DFT results

When podlesnoite (BaCa2(CO3)2F2) is calculated with a hybrid's calculation of manganese's light (HSE06 ΔSCF on r2SCAN+U's structure, scaled to measurement), the photon energy of Mn(II) emission is 2.266 eV.